DFT results

Q: What does r2SCAN with HSE06 band edges give for Pm on Ag's site in AgTaS3 (Cmcm) (remark: further charges may be stable; 4f levels left out)?
A: The ε(+1/+2) − Ev is 0.28 eV, the Ec − ε(+1/+2) is 0.11 eV, the ε(0/+1) − Ev is 0.36 eV and the Ec − ε(0/+1) is 0.03 eV.

Q: What does r2SCAN give for BeCrEr3S7 (#173)?
A: The Pugh's ratio B/G is 1.34, the compressional wave velocity is 4.57 km/s, the shear sound velocity is 2.79 km/s, the average sound velocity is 3.09 km/s, the Debye temperature is 341 K and the lower limit of lattice thermal conductivity is 0.78 W/(m K).

Q: What does r2SCAN give for elpasolite F6NaRb2Y (#225)?
A: The modulus of elasticity in shear is 23 GPa and the Young's modulus (Y) is 58 GPa.

Task: estimate the r2SCAN+U and PBEsol+U result for CoCuLa2O6 (#148) (remark: has imaginary modes).
Answer: ε_inf 22.7, real part of the refractive index 4.76, birefringence 0.001, reflectance R (hν < Eg) 0.426, electronic dipole polarizability 24.4 Å³ per formula unit and maximum polar LO phonon wavenumber 587 1/cm

Q: What does r2SCAN, harmonic give for Ni5YZn7 (#44)?
A: The maximum phonon frequency (r2SCAN) is 317 1/cm, the lowest wavenumber of the cell-doubling phonons calculated with r2SCAN (negative if imaginary) is 55 1/cm, the upper bound over lower bound of the lowest forbidden phonon frequency range (DFT-r2SCAN, 1 if there is none) is 1 and the volumetric heat capacity at 298 K in the harmonic approximation (r2SCAN) is 2.913 MJ/(m³·K).

Task: estimate the r2SCAN+SOC result for defect chalcopyrite cadmium aluminum selenide.
Answer: r2SCAN+SOC band gap 2.60 eV
In the lab, it shows a band gap of 3.07 eV (single crystal, 85 K, transmittance and reflectance).

Q: What does r2SCAN give for rock-salt VN (Fm-3m)?
A: The net spin moment is 0.0 μ_B/atom.

Task: estimate the HSE06 result for CuP4O11 (P-1).
Answer: ε_inf 2.57, real part of the refractive index 1.60, birefringence 0.032, reflectance R (hν < Eg) 0.054 and electronic dipole polarizability 16.1 Å³ per formula unit

Task: estimate the PBEsol result for C4MoTa2W (#38).
Answer: lowest optical phonon frequency at Γ (imaginary shown as negative) 131.8 1/cm, λ 0.768 and electronic mean free path at T = 300 K 2.842 nm

Task: estimate the r2SCAN result for C2CoMnSc (#119).
Answer: unscreened Drude plasma energy 4.06 eV, lowest principal unscreened plasma frequency 3.90 eV, lowest bulk plasmon energy 13.87 eV, solar absorptance of an opaque sample 48 %, VLT (10 nm film) 25 % and spectral width of the hyperbolic regime 0.00 eV

Q: What does r2SCAN+rVV10 give for C12H15N5O8 (#2)?
A: The electron effective mass m* is 4.80 m_e.

Q: What does r2SCAN give for AlB2-type manganese diboride?
A: The αa (300 K) is 5.7 ppm/°C, the coefficient of linear thermal expansion (CLTE) parallel to b at 300 K is 5.7 ppm/°C and the linear thermal expansion coefficient along the c axis at 300 K is 13.4 ppm/°C.
As measured, it has a linear thermal expansion coefficient of 5.1 10⁻⁶/K (in the basal plane, 300 K, high-temperature X-ray powder diffraction) and a linear thermal expansion coefficient of 14.6 10⁻⁶/K (along c, 300 K, high-temperature X-ray powder diffraction).

Q: What does r2SCAN give for CuF6Pd2 (#136)?
A: The nearest-neighbour Cu–F distance is 1.92 Å and the nearest-neighbour Pd–F distance is 2.12 Å.

Q: What does AM05 give for CaHgSe2 (R-3m)?
A: The calculated bandgap energy is 0.7 eV.

Task: estimate the PBE0 result for the complex formed by O-site S and a vacant O site (S_O–Va_O) in alpha-quartz silica (remark: S_O–v_O(+2) has rearranged away from the named sites; S_O–v_O(+2) may not be converged).
Answer: binding energy (isolated defects minus complex) for S_O (q = 0) + Va_O (q = +2) ⇌ (S_O-Va_O) (q = +2) 0.87 eV

Task: estimate the r2SCAN result for GaMnRh2 (#123).
Answer: DOS(EF) 0.38 per eV per atom

Task: estimate the r2SCAN+U+rVV10 result for AgBaCl6Mn (#163).
Answer: 4d-projected electron count per Ag site in the occupied bands 9.7, DOS-weighted average of E − EF over occupied Ag 4d states -2.59 eV, 5p-projected electron count per Ba site in the occupied bands 6.0, DOS-weighted average of E − EF over occupied Ba 5p states -11.61 eV, 3d-projected electron count per Mn site in the occupied bands 5.1 and DOS-weighted average of E − EF over occupied Mn 3d states -3.67 eV

Task: estimate the r2SCAN+rVV10 result for BaGd2Se4 (#62).
Answer: NV (300 K) 2.4e+19 cm⁻³, splitting between the top valence band and the next same-spin band 0.04 eV and magnitude of the VBM offset between spin channels 0.03 eV

Q: What does r2SCAN+rVV10 give for LaRb2S4Th (#10)?
A: The ⟨q_Bader⟩(Rb) is 0.78 e, the ⟨q_Bader⟩(La) is 1.81 e, the ⟨q_Bader⟩(Th) is 2.22 e and the ⟨q_Bader⟩(S) is -1.39 e.

Q: What does r2SCAN give for Y6P2TeS3 (C2/m)?
A: The ρλ figure of merit along the worst transport axis is 40.6 ×10⁻¹⁶ Ω m².

Task: estimate the r2SCAN+SOC result for AgAlCd2Se4 (#121).
Answer: thermoelectric power of the undoped crystal at 900 K with density-of-states scattering -669 uV/K

Task: estimate the r2SCAN+rVV10 result for YF3(001) covered by Ag(111) (remark: this method failed a lab check: a work of adhesion's change between two substrates).
Answer: ideal work of separation (W_sep) 0.52 J/m^2, work of adhesion (capped at twice the metal surface energy) 0.52 J/m^2 and Young's contact angle 125 °

Q: What does HSE06 give for Mg on In's site in InF3 (R-3c) (remark: further charges may be stable)?
A: The ε(-1/0) − Ev is 1.16 eV and the Ec − ε(-1/0) is 5.29 eV.

Q: What does r2SCAN+SOC give for NSbSr4Te (#63) (remark: The undoped crystal's own electrons and holes change the coefficient by 10 μV/K or more up to 10¹⁹ per cm³ at 900 K, and the second set's often at heavier doping and lower temperature too. Those values hang on the gap, and on giving electrons and holes the same relaxation time. r2SCAN usually makes a gap too narrow. HSE06 gives these bands a gap of 1.09 eV)?
A: The undoped conductivity σ divided by scattering time τ at 600 K is 0.0043 ×10¹⁸ per Ω m s and the undoped conductivity σ divided by scattering time τ at 900 K is 0.079 ×10¹⁸ per Ω m s.